Computed values

## LuU<sub>4</sub>N<sub>5</sub> (lutetium uranium nitride) in I4/mmm, #139
PET-OMat, quasi-harmonic to first order, at constant pressure (on a structure that the potential relaxed and DFT didn't) results
heat capacity at constant pressure at 300 K by a learned potential: 217 J/(mol K)

## Li<sub>3</sub>BrCl<sub>2</sub> in P-3m1, #164
PBEsol, quasi-harmonic to first order, at constant pressure, with the electrons' part, if any results
molar heat capacity C<sub>p</sub> at room temperature using the PBEsol functional: 152.4 J/(mol K)

## NaCu<sub>4</sub>S<sub>4</sub> (sodium copper sulfide) in C2/m, #12
PBEsol, harmonic results
edge ratio ν<sub>high</sub>/ν<sub>low</sub> of the lowest-frequency vibrational band gap calculated with PBEsol (1 if no gap opens): 1.23
harmonic ZPVE at the GGA-PBEsol level: 33.9 meV per atom
PBEsol vibrational entropy S<sub>vib</sub> at 298 K: 298.8 J/(mol K)
constant-volume heat capacity at 298 K (PBEsol, harmonic approximation): 207.9 J/(mol K)

## Nb in Im-3m, #229
PBEsol results
directionally averaged linear coefficient of thermal expansion (CTE) at room temperature: 7.355 ×10⁻⁶ K⁻¹
Grüneisen γ(300 K): 1.713
C<sub>p</sub> at room temperature: 25.09 J/(mol K)
298.15 K entropy: 35.58 J/(mol K)
experiment: linear thermal expansion coefficient = 7.31 10⁻⁶/K (A2 (bcc), 273 to 373 K), Grüneisen parameter = 1.59 (298 K, ultrasonic bulk modulus with handbook expansion and heat capacity), heat capacity = 24.9 J/(mol K), standard entropy = 36.4 J/(mol K) (298.15 K, evaluated compilation)